{"compound": "BiMnAs₂O₈", "space_group": "I4̄m2, tetragonal", "method": "r2SCAN+U", "shear modulus [GPa]": 44.2, "Young's modulus [GPa]": 118, "Poisson ratio": 0.33, "density [g/cm³]": 5.90, "hydrostatic bulk modulus [GPa]": 113, "universal anisotropy index": 1.3}
{"compound": "perovskite SnCaO₃", "experiment": "shear modulus = 88 GPa (powder, ultrasonic interferometry)", "method": "DFT-r2SCAN", "shear modulus [GPa]": 89, "Young's modulus [GPa]": 227}
{"compound": "Pt₃HfSc₂Ge₃", "space_group": "Amm2, orthorhombic", "method": "DFT-r2SCAN", "shear modulus [GPa]": 66.8, "Young's modulus [GPa]": 177, "Poisson ratio": 0.32, "density [g/cm³]": 11.7, "hydrostatic bulk modulus [GPa]": 164, "universal anisotropy index": 0.18}
{"compound": "Zn₂Mg₅La", "space_group": "Immm, orthorhombic", "method": "DFT-r2SCAN", "shear modulus [GPa]": 26, "Young's modulus [GPa]": 67}